Simulation summary

crystal, space group, case, functional, remark, result, observed
monoclinic N5Nb2ScZn, C2/m, -, r²SCAN, -, ρ 5.67 g cm⁻³; signed distance to the hull of all other phases (positive above) 109 meV atom⁻¹; crystal binding energy relative to isolated atoms 5.79 eV per atom; total DOS at the Fermi energy 0.13 per eV per atom, -
orthorhombic Rb2S2Se, Cmc21, -, r²SCAN+rVV10 shifted to the HSE06 gap, -, computed onset energy in excess of the band gap Eg 0.08 eV; absorption threshold for vertical transitions at α = 10 μm⁻¹ 3.06 eV; direct-transition absorption coefficient α(589 nm) 0.57 per μm; photovoltaic efficiency limit of a 0.5 μm film from direct optical transitions 18.4 %, -
Ti(10-11) (P63/mmc) grown on AgInSe2(103) (I-42d), -, -, r²SCAN+rVV10, -, shortest nearest-neighbour distance across the interface 2.48 Å; dipole potential step across the interface -1.70 eV, -
LiSrTl4, Cmcm, -, r²SCAN, -, computed E_gap 0.00 eV, -
Bi10O12(SeO4)3, C2, interstitial O, DD-RSH-CAM, -, ε(+/0) − Ev 1.72 eV; Ec − ε(+/0) 3.10 eV; ε(0/2-) − Ev 2.30 eV; Ec − ε(0/2-) 2.52 eV, -
hexagonal DyGdH2I4, P-6m2, -, r²SCAN+rVV10, 4f levels left out, distance to the convex hull 0.0 meV atom⁻¹; ρ 6.46 g cm⁻³; net magnetic moment excluding Dy 4f moments 0.00 μB per formula unit, -
Sc4TiCd5, P4/mmm, -, r²SCAN, -, heat of formation -0.27 eV per atom, -
tetragonal FeHf2PtSb2, I-42d, -, r²SCAN, -, heat of formation -0.74 eV per atom, -
monoclinic Bi2F2O9Rb2Se3, Cm, "bismuth-site lead, crystallographic site 2a located at 0.71, 0, 0.18", DD-RSH-CAM, -, ε(+/-) − Ev 1.92 eV; Ec − ε(+/-) 4.02 eV, -
hexagonal Hf3ScZr2, P-62m, -, MS2, doubtful: it includes the strain energy of another functional's geometry, heat of formation -0.01 eV per atom, -
monoclinic Ce3O11Th3, Pm, -, r²SCAN+U, -, net spin moment 0.12 Bohr magnetons per atom, -
NiGe, P63/mmc, -, "the learned potential PET-OMATPES, at its own relaxed structure and not DFT's", -, MLIP-relaxed volume 13.54 Å³ per atom; formation energy from a machine learning potential at its own optimized geometries -0.172 eV per atom; energy relative to competing phases from a machine-learning potential at its own optimized geometries 83 meV atom⁻¹, NiGe (Pnma): volume = 13.40 Å³/atom (diffraction)
monoclinic I3PZn3, Pm, -1.2% uniaxial deformation along [100], DFT-LDA, -, average volume per atom 27.9 Å³ per atom, -
tetragonal Co2IrPd, P4/mmm, -, r²SCAN, -, small-sphere absorption in water over the 400–700 nm range 12 μm²/μm³; small-sphere absorption in water over the 700–1350 nm range 3.0 μm²/μm³, -
monoclinic Ca2Ga3Ge, Cm, -, r²SCAN, -, occupation n_4p per Ge atom 3.2; barycentre of the filled part of the Ge 4p band referenced to the Fermi energy -3.03 eV, -
anti-bixbyite magnesium phosphide, -, -, r²SCAN, -, "upper limit of the phonon spectrum 411 1/cm; ωLO,max at Γ 411 1/cm; average phonon frequency 245 1/cm; θD (from mean phonon frequency) 469 K; largest frequency gap in the phonon band structure 0 1/cm; zero-point energy 45.5 meV atom⁻¹", -
tetragonal BiSn4Te3, I4/mmm, -, r²SCAN+rVV10, -, electronic DOS at the Fermi energy 0.42 per eV per atom, -
cubic Ba2O6PbZr, Fm-3m, "uniaxial strain ∥ [111]: +1%, transverse dimensions constant", PET-MAD-S 1.6 (machine-learned potential), -, E(ε) − E(0) 1.113 meV atom⁻¹; σ_uniaxial (tensile > 0) 2.326 GPa, -
tetragonal CoScZnZr, P4mm, +4.5% shear deformation between [001] and [100], PET-OMat-S (machine-learned potential), -, wavenumber of the lowest-lying optical phonon at the Brillouin zone centre (negative if imaginary) 113.5 1/cm, -
cubic PtZn3, Pm-3n, -, r²SCAN, -, shear modulus μ 53 GPa; elastic modulus 142 GPa, -
orthorhombic Cd2Cl4Cs3F3, Imm2, -, HSE, -, computed E_gap 4.70 eV, -
trigonal IrO9Sc2Sr3, P-3m1, -, r²SCAN, -, highest spin moment in any atom-centred sphere 1.12 μ_B, -
monoclinic O6RuSr3, P21/c, -, r²SCAN, -, net spin moment 0.20 Bohr magnetons per atom, -
monoclinic C3Mo2V2, C2/m, (201) surface plane, r²SCAN, -, surface formation energy 2.31 J/m², -